First-principles data

Calculations on PbBiO2I (Cmcm, orthorhombic) with r²SCAN yield a calculated band gap of 2.41 eV. When PbBiO2I (alloy, I4/mmm) is measured, the band gap is 2.2 eV (absorption edge in diffuse reflectance at ambient pressure).
Calculations on Ta6Mo5Sb (Immm, orthorhombic) with r²SCAN yield a states at the Fermi level per eV per atom of its element (Ta 5d) of 0.32, a states at the Fermi level per eV per atom of its element (Mo 4d) of 0.42, a states at the Fermi level per eV per atom of its element (Sb 5s) of 0.022 and a states at the Fermi level per eV per atom of its element (Sb 5p) of 0.24.
With r²SCAN shifted to the HSE06 gap, we obtain for CaV2TeO8 (C2/m, monoclinic) a refractive index at long wavelengths of 2.21, an electronic permittivity of 4.89, a refractive index at 589 nm of 2.37, a birefringence at long wavelengths of 0.059, a birefringence at 589 nm of 0.126 and a Abbe number of 7.8.
With PBEsol+D3(BJ), we obtain for CsCP (R3m, rhombohedral) (remark: doubtful) a hole mass (harmonic mean over directions) of 2.056 m_e.
With r²SCAN, we obtain for a (100)-oriented Li4Ca2Cu6As4S13 surface (I-42m, tetragonal) a surface ionization energy of 4.80 eV.
With r²SCAN+rVV10, we obtain for Y4PTe2Se (P2/m, monoclinic) an elastic constant (C46) of 23.4 GPa.
With r²SCAN, we obtain for BaSr2F6 (I4/mmm) (at 300 K) a lattice thermal conductivity (a) of 6.4 W/(m K), a lattice thermal conductivity (b) of 6.4 W/(m K) and a lattice thermal conductivity (c) of 4.1 W/(m K).
With r²SCAN, we obtain for Pd6SnTeS (I4mm) a states at the Fermi level per eV per atom of its element (Pd 4d) of 0.42, a states at the Fermi level per eV per atom of its element (Sn 5s) of 0.035, a states at the Fermi level per eV per atom of its element (Sn 5p) of 0.37, a states at the Fermi level per eV per atom of its element (Te 5s) of 0.038, a states at the Fermi level per eV per atom of its element (Te 5p) of 0.48 and a states at the Fermi level per eV per atom of its element (S 3p) of 0.82.
Calculations on tetragonal CaHCl(001) covered by zinc-blende ZnTe(100) with r²SCAN+rVV10 yield a work of separation of 0.189 J/m², a shortest distance across of 3.03 Å and an interface dipole of 0.483 eV.
With HSE, we obtain for an antimony vacancy defect in GaSb (remark: v_Sb can rearrange into a lower defect) a metastable transition level above valence band (+1/0) of 0.51 eV and a metastable transition level below conduction band (+1/0) of 0.25 eV.
With r²SCAN, we obtain for Ce2PrNd3N6 (C2/m, monoclinic) a nearest neighbours (Ce–N) of 2.51 Å, a nearest neighbours (Nd–N) of 2.53 Å and a nearest neighbours (Pr–N) of 2.59 Å.
With r²SCAN, we obtain for ThCu2In (P63/mmc, hexagonal) a calculated band gap with spin-orbit coupling of 0.00 eV.
With r²SCAN, we obtain for the yttrium–silicon complex (Y_Hf–Si_Hf) in monoclinic HfO2 a transition level above valence band (0/-1) of 0.41 eV.
Calculations on BaY2S4 (Pnma, orthorhombic) with r²SCAN+rVV10 and r²SCAN yield a strongest Raman line of 287 cm-1, a strongest Raman line percent of area of 17, a strongest Raman line efficiency of 110 ×10⁻⁹ per cm per sr, a total Raman efficiency of 660 ×10⁻⁹ per cm per sr and a mean electronic permittivity of 5.48.
Calculations on Rb2KI3Br6 (C2/m) with CAM-B3LYP yield a calculated band gap of 5.74 eV.
Calculations on BaSr4S5 (Immm) (at 600 K) with r²SCAN+rVV10 yield a cubic forces at classical thermal displacements percent of harmonic of 25, a four phonon percent of heat carrying phonons scattering of 12 and a tunnelling percent of conductivity of 7.
Calculations on Ni3Sn-type LaAl3 (P63/mmc, hexagonal) with GGA-PBE yield a lattice constant a of 6.689 Å and a lattice constant c of 4.623 Å. In the lab, it shows a = 6.662, c = 4.609 Å (hexagonal, Mg3Cd type).
Calculations on MgCd2ZnTe4 (Cm, monoclinic) with r²SCAN yield a volume of 33.2 Å³/atom.
Calculations on CaMnTe2 (P-3m1, trigonal) with r²SCAN+rVV10 yield an electron mass (in the ab plane) of 0.40 m_e and an electron mass (along c) of 1.2 m_e.
Calculations on Ca2Cu9Zn3 (C222, orthorhombic) with r²SCAN yield an interband ε2 (0.5 eV) of 72, an interband ε2 (0.75 eV) of 60, an interband ε2 (1 eV) of 45, an interband ε2 (1.25 eV) of 31, an interband ε2 (1.5 eV) of 27 and an interband ε2 (2 eV) of 10.
Calculations on GeAsTe3 (P-31m, trigonal) with r²SCAN+rVV10 yield a highest phonon frequency of 300 cm-1, a mean phonon frequency of 114 cm-1, a Debye temperature of the mean phonon frequency of 218 K, a widest phonon gap of 62 cm-1, a zero point energy of 21.1 meV/atom and an isochoric specific heat at 298 K of 0.227 J/(g K).
With r²SCAN, we obtain for Hg3RuF6 (P-31m, trigonal) a states at the Fermi level per eV per atom of its element (Hg 5d) of 0.013, a states at the Fermi level per eV per atom of its element (Ru 4d) of 0.67 and a states at the Fermi level per eV per atom of its element (F 2p) of 0.047.
Calculations on AgP10 (P-1, triclinic) with r²SCAN+rVV10 yield a mean Bader charge (Ag) of 0.21 e and a mean Bader charge (P) of -0.02 e.
With r²SCAN, we obtain for Zn3WN4 (I-42m) a mean Bader basin volume (Zn) of 10.6 Å³, a mean Bader basin volume (W) of 11.6 Å³ and a mean Bader basin volume (N) of 13.4 Å³.